Calculated properties

| compound | symmetry | system | method | result | lab value |
|---|---|---|---|---|---|
| RbScTiO4 | R-3 | - | r2SCAN+rVV10 | net moment 0.00 μB/atom | - |
| NbIr$_2$B$_2$ | P3$_1$, trigonal | - | r²SCAN | root-mean-square Fermi velocity 2.38 10⁵ m/s | - |
| NaLiBa$_2$Sb$_2$ | Pmma, orthorhombic | - | r2SCAN+rVV10 | density-of-states mass of the electrons 0.76 mₑ; electron mass in the lightest direction 0.29 mₑ; electron mass in the heaviest direction 0.57 mₑ; electrons' distance to the next band at their edge 0.05 eV; density-of-states mass of the holes 0.32 mₑ; hole mass in the lightest direction 0.14 mₑ | - |
| ZrTiAs | I4/mmm, tetragonal | - | r²SCAN | volume 17.7 Å³/atom | - |
| UB$_2$O$_6$ | Cm, monoclinic | - | HSE06 | calculated band gap 4.83 eV | - |
| LaMoZn$_{12}$ | Fm$\bar{3}$c, cubic | - | r²SCAN | density 7.39 g/cm³; energy above competing phases 178 meV/atom; cohesive energy 2.01 eV/atom; states at Fermi level 0.38 per eV per atom | - |
| ScCu$_4$Al$_8$H | I4/mmm, tetragonal | no spin | r²SCAN | density 4.47 g/cm³; cohesive energy 3.85 eV/atom; states at Fermi level 0.30 per eV per atom | - |
| ZrTi$_3$C$_4$ | Pm$\bar{3}$m, cubic | - | PBEsol | longitudinal speed of sound in a polycrystal 9.461 km/s; transverse speed of sound in a polycrystal 5.722 km/s; elastic Debye temperature 854.7 K | - |
| CuBeSi | F$\bar{4}$3m, cubic | - | r²SCAN | phonon-limited resistivity at 300 K along the best direction in r2SCAN 8.38 μΩ cm; ratio of the highest to the lowest resistivity by direction in r2SCAN 1; phonon-limited resistivity at 77 K by Ziman's formula in r2SCAN 0.96 μΩ cm; rise of the phonon-limited resistivity with temperature at 300 K 0.405 % per K; Drude lifetime of the electrons at 300 K in r2SCAN 7.8 fs; plasma energy in r2SCAN 8.64 eV | - |
| KBiTi2O6 | R3 | - | r²SCAN | net moment 0.00 μB/atom | - |
| AgHgOBr | P21/c | - | r2SCAN+rVV10 | density 8.03 g/cm³; cohesive energy 2.48 eV/atom | - |
| MgCd$_2$ZnO$_4$ | Pm, monoclinic | - | PBEsol | lowest optical phonon at the zone centre (negative if imaginary) 66.73 cm⁻¹ | - |
| ZrRuNiSi$_2$ | I$\bar{4}$m2, tetragonal | - | SevenNet-0 (machine-learned potential) | bulk modulus 171 GPa | - |
| SiC | P3m1, trigonal | at 2.5 GPa | PBEsol | volume 10.2 Å³/atom | SiC (51-layer polytype, R3m) at ambient pressure: volume = 10.34 Å³/atom (diffraction) |
| B1 ZrC | - | - | PBE | density of states within about 0.2 eV of the Fermi level 0.154 states/eV per atom; mean Fermi velocity 5.610 10⁵ m/s; shear modulus (Hill average) 163.7 GPa; Young's modulus (Hill average) 394.6 GPa; elastic constant C11 462.5 GPa; elastic constant C12 103.3 GPa | shear modulus = 165 GPa (NaCl type), Young's modulus = 400 GPa (298 K), C11 = 472 GPa (cubic, single crystal, 298 K), C12 = 98.7 GPa (single crystal, 298 K, carbon-deficient, ZrC0.89 to ZrC0.94) |
| TlVBr$_3$ | P6$_3$/mmc, hexagonal | - | a test of r2SCAN+U+rVV10's magnetic order (no splitting calculated) | mean altermagnetic splitting in HSE06 0.000 eV | - |